r2SCAN, harmonic, at constant volume predicts that SrPd$_{3}$Be$_{2}$ (P6/mmm, No. 191) (at: L) has a harmonic heat capacity C$_{V}$ at 298 K (r2SCAN) of 133.8 J/(mol K).

a learned potential, harmonic, on a structure that the potential relaxed and DFT didn't gives KNa$_{3}$Ca$_{4}$B$_{4}$O$_{12}$ (R3, No. 146) an upper edge divided by lower edge of the lowest-frequency gap in the phonon spectrum computed with a machine-learning force field (1 without a gap) of 1.02, a MLIP zero-point energy E$_{ZPE}$ of 84.0 meV per atom and a harmonic lattice entropy at 298 K from ML force field phonons of 468 J/(mol K).

PBEsol+DMFT at 600 K with a fixed double counting predicts that NiTa3S6 (Cm) (double counting: fixed, kelvin: 600) has a share of the density of states projected onto magnetic ions at the poorer gap edge in dynamical mean-field theory (0 if there is no gap or a wide band sets it) of 0.0 % and an electronic heat capacity coefficient by DMFT of 34 mJ/(mol K²).

a learned potential, quasi-harmonic to first order, at constant pressure, on a structure that the potential relaxed and DFT didn't predicts that Ba$_{3}$TbHg$_{3}$Tl (P4mm, No. 99) has a MLIP-predicted specific heat at constant pressure at room temperature of 201.6 J/(mol K).

r2SCAN, harmonic predicts that AgScS$_{2}$ (Fd$\bar{3}$m, No. 227) has a first phonon band gap edge ratio from r2SCAN (upper/lower, 1 when there is no gap) of 1.08, a zero-point energy (r2SCAN) of 31.1 meV per atom and a vibrational contribution to the entropy at 298 K using the r²SCAN functional of 147.6 J/(mol K).

DFT-PBE predicts that rock-salt RbH (Fm-3m) (remark: doubtful) has a directionally averaged linear coefficient of thermal expansion (CTE) at room temperature of 42.73 10⁻⁶/K, a thermodynamic Grüneisen parameter γ$_{th}$ at room temperature of 1.221, an isobaric heat capacity C$_{p}$ at room temperature of 41.78 J/(mol K) and a S(298.15 K) of 64.68 J/(mol K).

PET-OMAD-S (machine-learned potential) predicts that zinc-blende magnesium monosulfide (MgS) has a directionally averaged linear coefficient of thermal expansion (CTE) at room temperature of 5.173 10⁻⁶/K, a thermodynamic Grüneisen parameter γ$_{th}$ at room temperature of 0.535, an isobaric heat capacity C$_{p}$ at room temperature of 44.10 J/(mol K) and a S(298.15 K) of 52.50 J/(mol K). In the lab, MgS (Fm-3m) shows a heat capacity of 45.58 J/(mol K) (298 K) and a standard entropy of 50.33 J/(mol K) (298.15 K). In the lab, MgS (cubic, Fm-3m) shows a linear thermal expansion coefficient of 14.6 10⁻⁶/K.

PET-MAD, by thermodynamic integration gives AlB2-type HfB2 (P6/mmm) a melting point predicted by a universal machine-learning interatomic potential of 3624 K, a heat of fusion by a universal potential of 231.0 kJ/mol and a volume change on melting (universal potential) of 18.4 %. Measurements on it find a melting point of 3250 °C (approximate).

PET-OMAD-S (machine-learned potential) gives BaScGeH (P$\bar{6}$m2, No. 187) a S(298.15 K) of 119.92 J/(mol K).

a learned potential, harmonic, on a structure that the potential relaxed and DFT didn't gives tellurium(VI) oxide (TeO3) (R$\bar{3}$c, No. 167) (element: Te) an upper edge divided by lower edge of the lowest-frequency gap in the phonon spectrum computed with a machine-learning force field (1 without a gap) of 1.25, a MLIP zero-point energy E$_{ZPE}$ of 82.4 meV per atom, a harmonic lattice entropy at 298 K from ML force field phonons of 59.2 J/(mol K), an average vibrational frequency of Te from a machine-learning potential of 270 cm⁻¹ and a MLIP-predicted per-axis RMS thermal displacement of Te atoms at 298 K of 0.046 angstrom. When it is measured, the standard entropy is 63.48 J/(mol K) (298 K).

DFT-PBEsol gives BaCaS2 (P4/mmm) a directionally averaged linear coefficient of thermal expansion (CTE) at room temperature of 18.46 10⁻⁶/K, a thermodynamic Grüneisen parameter γ$_{th}$ at room temperature of 2.022, an isobaric heat capacity C$_{p}$ at room temperature of 98.28 J/(mol K) and a S(298.15 K) of 148.08 J/(mol K).

a learned potential, harmonic, on a structure that the potential relaxed and DFT didn't predicts that Na$_{3}$GaGeO$_{5}$ (Pna2$_{1}$, No. 33) has an upper edge divided by lower edge of the lowest-frequency gap in the phonon spectrum computed with a machine-learning force field (1 without a gap) of 1.03, a MLIP zero-point energy E$_{ZPE}$ of 64.7 meV per atom and a harmonic lattice entropy at 298 K from ML force field phonons of 209 J/(mol K).

harmonic phonons (r2SCAN+U, with PBE+U's Born charges) gives dilithium nickel tetrafluoride (Li2NiF4) (Imma, No. 74) an upper limit over lower limit of the lowest-frequency gap in the r2SCAN+U phonon spectrum (set to 1 without a gap) of 1, an E$_{ZPE}$ (r²SCAN+U) of 58.2 meV per atom, a phonon entropy at 298 K calculated with r²SCAN+U of 137.2 J/(mol K) and a phonon heat capacity at 298 K in the harmonic approximation (r2SCAN+U) of 142.8 J/(mol K).

PET-MAD, harmonic (on a structure that the potential relaxed and DFT didn't) gives LaPt$_{2}$Au$_{3}$ (P6/mmm, No. 191) (element: La) an upper edge divided by lower edge of the lowest-frequency gap in the phonon spectrum computed with a machine-learning force field (1 without a gap) of 1, a MLIP zero-point energy E$_{ZPE}$ of 17.2 meV per atom, a harmonic lattice entropy at 298 K from ML force field phonons of 292.8 J/(mol K), a MLIP harmonic C$_{V}$(298 K) of 146.4 J/(mol K), an average vibrational frequency of La from a machine-learning potential of 73 cm⁻¹ and a MLIP-predicted per-axis RMS thermal displacement of La atoms at 298 K of 0.111 angstrom.

a learned potential, harmonic, on a structure that the potential relaxed and DFT didn't gives NaCaP (F$\bar{4}$3m, No. 216) an upper edge divided by lower edge of the lowest-frequency gap in the phonon spectrum computed with a machine-learning force field (1 without a gap) of 1, a MLIP zero-point energy E$_{ZPE}$ of 35.4 meV per atom and a harmonic lattice entropy at 298 K from ML force field phonons of 88.2 J/(mol K).

PBEsol, quasi-harmonic to first order, at constant pressure, with the electrons' part, if any gives Tl2HgSnTe4 (I-42m) a PBEsol specific heat at constant pressure at room temperature of 204.8 J/(mol K).

DFT-PBEsol gives cadmium(II) selenide (CdSe) (P6$_{3}$/mmc, No. 194) a lowest q = 0 optical phonon frequency ν$_{opt}$ (minus sign if imaginary) of 59.81 cm⁻¹, a directionally averaged linear coefficient of thermal expansion (CTE) at room temperature of 20.11 10⁻⁶/K, a linear thermal expansivity normal to the c-axis at room temperature of 17.66 10⁻⁶/K, an α$_{c}$ at room temperature of 25.01 10⁻⁶/K, a thermodynamic Grüneisen parameter γ$_{th}$ at room temperature of 2.386 and an isobaric heat capacity C$_{p}$ at room temperature of 50.96 J/(mol K). In the lab, CdSe (P63mc) shows a linear thermal expansion coefficient of 3.8 10⁻⁶/K (300 K), a linear thermal expansion coefficient of 4.13 10⁻⁶/K (in the basal plane, 300 K, handbook value), a linear thermal expansion coefficient of 2.76 10⁻⁶/K (along c, 300 K, handbook value) and a heat capacity of 49.8 J/(mol K) (300 K).

DFT-PBEsol gives rock-salt CaS (Fm-3m) a directionally averaged linear coefficient of thermal expansion (CTE) at room temperature of 13.43 10⁻⁶/K, a thermodynamic Grüneisen parameter γ$_{th}$ at room temperature of 1.458, an isobaric heat capacity C$_{p}$ at room temperature of 46.80 J/(mol K) and a S(298.15 K) of 55.88 J/(mol K). Experimentally, it has a linear thermal expansion coefficient of 17 10⁻⁶/K (rock salt, 298 K), a heat capacity of 47.4 J/(mol K) (300 K) and a standard entropy of 56.5 J/(mol K) (B1, 298 K).

r2SCAN, harmonic, at constant volume gives LaAu3In4 (P4/mmm) (element: La) a harmonic heat capacity C$_{V}$ at 298 K (r2SCAN) of 195.2 J/(mol K).

r2SCAN, quasi-harmonic to first order, at constant pressure, with the electrons' part, if any gives LaRhSi$_{3}$ (I4mm, No. 107) a C$_{P}$ (r²SCAN, T = 300 K) of 115.5 J/(mol K).

PET-OMAD-S (machine-learned potential) gives elemental barium (Ba) (Fm$\bar{3}$m, No. 225) a directionally averaged linear coefficient of thermal expansion (CTE) at room temperature of 21.82 10⁻⁶/K, a thermodynamic Grüneisen parameter γ$_{th}$ at room temperature of 0.623, an isobaric heat capacity C$_{p}$ at room temperature of 25.13 J/(mol K) and a S(298.15 K) of 63.14 J/(mol K). Measurements on Ba (Im-3m) find a Grüneisen parameter of 0.9 (298 K, approximate) and a standard entropy of 63.2 J/(mol K) (298 K). Measurements on Ba (bcc, Im-3m) find a linear thermal expansion coefficient of 19 10⁻⁶/K (293 K) and a heat capacity of 28.07 J/(mol K) (298 K).

DFT-PBEsol gives B1 scandium(III) nitride (ScN) a directionally averaged linear coefficient of thermal expansion (CTE) at room temperature of 7.644 10⁻⁶/K, a thermodynamic Grüneisen parameter γ$_{th}$ at room temperature of 1.756, an isobaric heat capacity C$_{p}$ at room temperature of 38.04 J/(mol K) and a S(298.15 K) of 29.68 J/(mol K). Experiment gives it a linear thermal expansion coefficient of 8.4 10⁻⁶/K (face-centred cubic, 293 to 1343 K), a heat capacity of 37.1 J/(mol K) (298.15 K) and a standard entropy of 30 J/(mol K).

a learned potential, harmonic, at constant volume, on a structure that the potential relaxed and DFT didn't predicts that KNaB$_{2}$O$_{4}$ (R3, No. 146) (element: Na) has a MLIP harmonic C$_{V}$(298 K) of 128.8 J/(mol K).

DFT (LDA) gives rock-salt tantalum(IV) carbide (TaC) a directionally averaged linear coefficient of thermal expansion (CTE) at room temperature of 5.199 10⁻⁶/K, a thermodynamic Grüneisen parameter γ$_{th}$ at room temperature of 1.986, an isobaric heat capacity C$_{p}$ at room temperature of 37.16 J/(mol K) and a S(298.15 K) of 41.22 J/(mol K). As measured, it has a linear thermal expansion coefficient of 6.3 10⁻⁶/K (fcc), a heat capacity of 8.79 cal/(mol K) (298 K) and a standard entropy of 42.258 J/(mol K) (298 K).